First-principles data

Compound, Symmetry, Case, Theory, Result, lab value
orthorhombic TlPbI3 (thallium lead iodide), Cmcm, +2.4% biaxial strain in the (001) plane, r2SCAN, lattice constant a 4.773 Å; lattice constant b 15.60 Å; lattice constant c 11.69 Å; density 6.046 g/cm³; mean distance to the nearest neighbour 3.299 Å; shortest distance from Pb to its first shell of neighbours 3.219 Å, "TlPbI3 (Cmcm): a = 4.622, b = 14.871, c = 11.814 Å (295 K, powder X-ray diffraction, on the paper's own axes); unstrained TlPbI3 (Cmcm): density = 6.44 g/cm³ (X-ray density from unit cell)"
Ba2InO3Br, P4/nmm, +1% biaxial strain in the (001) plane, r2SCAN, lattice constant a 4.303 Å; lattice constant c 15.44 Å; density 6.009 g/cm³; mean distance to the nearest neighbour 2.442 Å; shortest distance from In to its first shell of neighbours 2.081 Å; longest distance from In to its first shell of neighbours 2.178 Å, -
tetragonal SrCaSb, I4/mmm, -, r2SCAN, lattice constant a 4.892 Å; lattice constant c 17.34 Å; density 3.992 g/cm³; mean distance to the nearest neighbour 3.351 Å; shortest distance from Ca to its first shell of neighbours 3.335 Å; longest distance from Ca to its first shell of neighbours 3.887 Å, -
orthorhombic SnTe (tin(II) telluride), Pnma, -, r2SCAN+rVV10, lattice constant a 12.26 Å; lattice constant b 4.426 Å; lattice constant c 4.777 Å; density 6.315 g/cm³; mean distance to the nearest neighbour 2.952 Å; shortest distance from Te to its first shell of neighbours 2.952 Å, "SnTe (cubic, Fm-3m): density = 6.445 g/cm³ (298 K)"
rhombohedral Sc4Pt3Ga, R-3m, "point defect Si_Ga, 1 in 4", r2SCAN, lattice constant a 4.658 Å; lattice constant c 22.94 Å; mean distance from the doped site to its 14 nearest neighbours 3.026 Å; change in volume per atom -0.254 %, -
TiTe2, P63mc, +4.5% biaxial strain in the (0001) plane, r2SCAN+D3(BJ), lattice constant a 3.932 Å; lattice constant c 13.04 Å; density 5.764 g/cm³; mean distance to the nearest neighbour 2.793 Å; shortest distance from Te to its first shell of neighbours 2.790 Å; longest distance from Te to its first shell of neighbours 2.800 Å, unstrained TiTe2 (P-3m1): density = 6.24 g/cm³
CoSb2-type iridium pernitride, -, -1.5% biaxial strain in the (100) plane, HSE06, lattice constant a 4.835 Å; lattice constant b 4.812 Å; lattice constant c 4.785 Å; density 13.78 g/cm³; mean distance to the nearest neighbour 1.605 Å; shortest distance from Ir to its first shell of neighbours 2.007 Å, -
α-cadmium diphosphide, -, +2.4% biaxial strain in the (001) plane, HSE06, lattice constant a 10.18 Å; lattice constant b 5.570 Å; lattice constant c 5.092 Å; density 4.012 g/cm³; mean distance to the nearest neighbour 2.321 Å; shortest distance from P to its first shell of neighbours 2.178 Å, "CdP2 (Pna21): a = 9.9, b = 5.408, c = 5.171 Å (diffraction, on the paper's own axes); unstrained CdP2 (α, Pna21): density = 4.19 g/cm³ (single crystal, directly measured density)"
monoclinic NbCr2Se5S, Cm, -0.5% uniaxial strain along [010], rev-vdW-DF2, lattice constant a 13.20 Å; lattice constant b 3.453 Å; lattice constant c 8.269 Å; density 5.751 g/cm³; mean distance to the nearest neighbour 2.443 Å; shortest distance from Se to its first shell of neighbours 2.465 Å, -
rhombohedral aluminum carbide, -, -4.5% uniaxial strain along [1-100], r2SCAN, lattice constant a 3.237 Å; lattice constant c 25.02 Å; density 3.066 g/cm³; mean distance to the nearest neighbour 1.939 Å; shortest distance from C to its first shell of neighbours 1.913 Å; longest distance from C to its first shell of neighbours 2.180 Å, "unstrained Al4C3 (D71, R-3m): density = 2.95 g/cm³; unstrained Al4C3 (rhombohedral, R-3m): a = 3.325, c = 24.94 Å"
orthorhombic Hf6Co4Si3Ge3, Amm2, -, r2SCAN, lattice constant a 12.84 Å; lattice constant b 3.833 Å; lattice constant c 9.991 Å; density 10.87 g/cm³; mean distance to the nearest neighbour 2.449 Å, -
HfCrN, P4/nmm, +1% uniaxial strain along [001], r2SCAN, lattice constant a 3.097 Å; lattice constant c 7.440 Å; density 11.38 g/cm³; mean distance to the nearest neighbour 2.138 Å; shortest distance from Cr to its first shell of neighbours 2.107 Å; longest distance from Cr to its first shell of neighbours 2.107 Å, -
tetragonal ScTa2Ga4, I4/mmm, -, r2SCAN, lattice constant a 6.599 Å; lattice constant c 5.497 Å; density 9.513 g/cm³; mean distance to the nearest neighbour 2.684 Å, -
tetragonal MgAuCu2, I4/mmm, -, r2SCAN, lattice constant a 3.858 Å; lattice constant c 7.719 Å, -
triclinic BeCu2SnSeS3, P1, at 10 GPa, HSE06, lattice constant a 5.200 Å; lattice constant b 5.237 Å; lattice constant c 6.276 Å; density 5.136 g/cm³; mean distance to the nearest neighbour 2.144 Å; shortest distance from S to its first shell of neighbours 2.036 Å, -
tetragonal Mg4ZnS4Te, I-4, -, r2SCAN, lattice constant a 9.100 Å; lattice constant c 5.755 Å; density 2.916 g/cm³; mean distance to the nearest neighbour 2.439 Å, -